Calculated properties

hcp Cd in P6₃/mmc (+1.5% shear strain between [0001] and [11-20]) was studied in PET-OMat-S (machine-learned potential) (remark: without LO-TO splitting), where its top zone-centre optical mode equals 101 cm-1. Experimentally, unstrained BN (zinc blende, F-43m) has a highest zone-centre phonon of 1055 cm⁻¹ (UV Raman). BN in F-43m (-3% biaxial strain in the (001) plane) was studied in DFT (PBE) (remark: without LO-TO splitting), where its top zone-centre optical mode equals 1114 cm-1. Within PET-MAD-S 1.6 (machine-learned potential), AlB2-type ScB₂ (at 6 GPa) (remark: without LO-TO splitting) is found to have a top zone-centre optical mode of 741 cm-1. Experimentally, NaBr (Fm-3m) has a highest zone-centre phonon of 135 cm⁻¹ (film, far-infrared transmission). NaCl-type NaBr (at 0.5 GPa) was studied in PBEsol+D3(BJ) (remark: without LO-TO splitting), where its top zone-centre optical mode equals 165 cm-1. In the lab, Sn (β-Sn, I41/amd) shows a highest zone-centre phonon of 126.6 cm⁻¹ (Γ5 mode, zero-pressure value of fit to pressure data, Raman spectroscopy). Within GFN1-xTB (tight binding), beta-Sn in I41/amd (at 3 GPa) (remark: without LO-TO splitting) is found to have a top zone-centre optical mode of 217 cm-1. Within DFT (PBE), half-Heusler ZrNiSn in F-43m (remark: without LO-TO splitting) is found to have a top zone-centre optical mode of 224 cm-1. Within PET-OMAD-S (machine-learned potential), ScPd₃ in Pm-3m (on the lattice of TiPd3) (remark: without LO-TO splitting) is found to have a top zone-centre optical mode of 249 cm-1. Within DFT (r2SCAN), BSeS in Aea2 (remark: without LO-TO splitting) is found to have a top zone-centre optical mode of 680 cm-1.